According to GGA-PBEsol, InB$_{4}$N$_{5}$ (No. 82) has a C$_{13}$ of 191.4 GPa, a C$_{33}$ of 555.2 GPa, a C$_{44}$ of 262.2 GPa, a Poisson's ratio from the Hill-averaged bulk and shear moduli of 0.211, a polycrystalline P-wave velocity of 10.71 km/s and a v$_{t}$ (polycrystal) of 6.484 km/s.

At the PBEsol+DMFT at 600 K with a fixed double counting, paramagnetic level, Fe$_{5}$Si$_{3}$ (No. 140) (double counting: fixed, bands: pbesol, kelvin: 600) shows a DMFT gap in the paramagnetic phase of 0.0 eV, an effective mass enhancement from dynamical mean-field theory of 2.39, a Sommerfeld coefficient γ per formula unit from DMFT of 77.1 mJ/(mol K²), a largest long-lived local moment along one axis in paramagnetic DMFT of 1.11 μ_B and a largest equal-time local moment ⟨m_z²⟩^(1/2) from dynamical mean-field theory (DMFT) of 1.99 μ_B. In the lab, Fe5Si3 (P63/mcm) shows a band gap of 0 eV (metallic, no gap).

At the r²SCAN+U level, Bi2CoSbO8 (Cmmm) shows a principal component of the electric field gradient at the bismuth site of 13.9 ×10²¹ V/m², an EFG asymmetry parameter η at the Bi site of 0.01, a Bi quadrupolar coupling magnitude of 142 MHz, a position of the highest-frequency peak in the bismuth NQR spectrum of 23.7 MHz, a principal component of the electric field gradient at the cobalt site of -8.00 ×10²¹ V/m² and an EFG asymmetry parameter η at the Co site of 0.86.

At the r²SCAN level, a (11$\bar{2}$0)-oriented surface of SrCaAu$_{2}$Zn$_{2}$ (No. 164) (6.8 Å film) shows a specific surface energy of 0.92 J m-2.

According to r²SCAN with HSE06 band edges, a F-on-O substitution (F$_\text{O}$) in SrGa$_{2}$As$_{2}$O$_{7}$ (No. 155) (site 3b at 0 0 0.5) (remark: The perfect crystal gains by a distortion that a defect or a carrier set off in another calculation, so it is probably unstable at 0 K, and these numbers are for the undistorted form) has a (+/−) defect level above the top of the valence band of 3.23 eV and a (+/−) defect level below the bottom of the conduction band of 2.15 eV.

At the r²SCAN+rVV10 level, Pt2InTe3 (P-3m1) shows a C$_{11}$ of 124 GPa, a C$_{12}$ of 43.5 GPa, a C$_{13}$ of 35.2 GPa, a C$_{33}$ of 61.5 GPa, a C$_{44}$ of 28.3 GPa and a C$_{14}$ of 15.0 GPa.

According to r²SCAN, AgSbSe$_{2}$F$_{6}$ (No. 15) has a static relative permittivity of 6.6.

According to r²SCAN+D3(BJ)-ATM, RbV$_{2}$S$_{2}$O (No. 123) (on the lattice of CsV2S2O) has a DOS near E$_{F}$ (about ±0.4 eV) of 0.298 states/eV per atom and a maximum atom-resolved spin moment of 1.731 μ_B.

At the r²SCAN level, Ca$_{2}$Ga$_{3}$Ge (No. 156) shows a bulk modulus B$_{0}$ of 54 GPa.

At the HSE level, Tl4SnSe4 (P21/c) shows a computed E$_{g}$ of 1.65 eV. As measured, it has a band gap of 1.5 eV.

According to r²SCAN+U+rVV10, Rb$_{2}$MnSnCl$_{6}$ (No. 225) has a computed smallest direct gap of 2.92 eV and a computed fundamental gap including spin–orbit effects of 2.78 eV.

According to r²SCAN, Co2PdSn4 (R-3m) has a bulk modulus B of 105 GPa.

At the HSE06 + SOC level, antiperovskite Y$_{3}$AlC shows an undoped Seebeck coefficient at 300 K of -32 μV/K, an undoped Seebeck coefficient at 600 K of -30 μV/K and an undoped Seebeck coefficient at 900 K of -23 μV/K.

At the GGA-PBEsol level, YCrGa$_{5}$ (No. 123) (spins alternating (001) planes) shows a V/N of 17.6 Å³ per atom.

According to a model fitted to full electron-phonon transport (PBEsol, on bands fitted to HSE06's, with spin-orbit coupling), Zn$_{2}$GeSe$_{4}$ (No. 121) has a maximum p-type power factor (direction-averaged, from a model fitted to full matrix elements) of 8.6 μW/(cm K²).

At the r²SCAN level, Y$_{2}$TiFeSi$_{2}$ (No. 115) shows a principal component of the electric field gradient at the iron site of 2.05 ×10²¹ V/m², an EFG asymmetry parameter η at the Fe site of 0.09, a principal component of the electric field gradient at the silicon site of -2.08 ×10²¹ V/m² and an EFG asymmetry parameter η at the Si site of 0.36.

At the r²SCAN level, the (001) surface of LiSr2NH2 (Pnma) (ending in H (out of LiH) over Li (out of LiH) and Sr, from the bulk band edges) shows a surface EA of 2.21 eV.

According to optB88-vdW, IrAlO4 (I41md) (-2% uniaxial strain along [110]) has a DOS near E$_{F}$ (about ±0.4 eV) of 0.320 states/eV per atom.

At the r²SCAN+rVV10 level, TaTe$_{3}$ (No. 63) shows a N(E$_{F}$) of 0.43 per eV per atom.

At the LDA level, BiSbAlS$_{4}$Cl (No. 8) shows an effective mass of electrons of 0.36 m_e.

At the r²SCAN level, Hf$_{4}$SnBN$_{4}$ (No. 87) shows a heat of formation of -1.23 eV/atom.

According to r²SCAN, AgZn$_{2}$GaS$_{4}$ (No. 121) has a position of the strongest Raman peak of 347 1/cm, an area percentage of the strongest Raman peak of 32, a Raman scattering efficiency of the most intense mode of 440 ×10⁻⁹ per cm per sr, a Raman scattering efficiency dS/dΩ summed over all modes of 1400 ×10⁻⁹ per cm per sr and a mean optical dielectric constant of 5.85.

At the r²SCAN+rVV10 level, Y$_{8}$Sn$_{3}$BiTe$_{4}$ (No. 166) shows a G-modulus of 37.0 GPa, an elastic modulus (E) of 91.9 GPa, a negative ratio of transverse to axial strain of 0.24, a density of 6.19 g cm⁻³, a bulk modulus B of 59.5 GPa and an A^U of 1.0.

According to r²SCAN, the (010) surface of BaO3 (Aea2) (3.6 Å film) has a surface EA of 1.28 eV.

According to r²SCAN, a (100)-oriented surface of Pd$_{8}$Cu$_{2}$In (No. 12) (19.8 Å film) has a mean nearest-neighbour (NN) spacing of 2.641 Å, a slab thickness between the outermost nuclei of 18.73 Å and a shortest interatomic distance d$_{min}$ of 2.499 Å.

According to r²SCAN+rVV10, RbCa2AsI2 (P-3m1) has a density of 3.92 g cm⁻³, a decomposition energy ΔE$_{d}$ (compound minus competing phases) of 33 meV/atom and a cohesive energy of 3.51 eV/atom.

According to HSE06+D3, selenium dioxide (No. 19) (at 3 GPa) has a computed lowest direct band-gap energy E$_{dir}$ of 4.994 eV and an orientationally averaged effective hole mass (harmonic average) of 4.018 m_e.

According to r²SCAN, Y$_{5}$Ru$_{3}$Ga$_{2}$ (No. 199) has a heat of formation of -0.53 eV/atom.

At the HSE level, NaBiWMoO$_{8}$ (No. 82) shows a computed E$_{g}$ of 3.74 eV. Experimentally, NaBiWMoO8 (alloy, I41/a) has a band gap of 3.24 eV (optical absorption).

At the r²SCAN+rVV10 level, K$_{3}$Ce$_{3}$MgSe$_{8}$ (No. 166) shows a Mg quadrupolar coupling magnitude of 0.418 MHz and a position of the highest-frequency peak in the magnesium NQR spectrum of 0.125 MHz.

According to HSE, a Ge-on-In substitution neighboring a C-on-O substitution (Ge$_\text{In}$–C$_\text{O}$) in bixbyite indium oxide (No. 206) (remark: the host may rearrange around C_O–Ge_In(+5); C_O–Ge_In(+5) may not be converged) has a net spin moment at charge +5 of 0 μ_B.

At the HSE06 + SOC level, Si$_{1-x}$Ge$_{x}$ (x = 0.25)/Si$_{1-x}$Ge$_{x}$ (x = 0.375), pseudomorphic on Si$_{0.75}$Ge$_{0.25}$(001) shows a conduction band offset of Si$_{0.625}$Ge$_{0.375}$ with respect to Si$_{0.75}$Ge$_{0.25}$ of 0.0811 eV, a valence band offset of Si$_{0.75}$Ge$_{0.25}$ with respect to Si$_{0.625}$Ge$_{0.375}$ of -0.126 eV, a computed energy gap of Si$_{0.75}$Ge$_{0.25}$ of 1.02 eV and a computed energy gap of Si$_{0.625}$Ge$_{0.375}$ of 0.976 eV.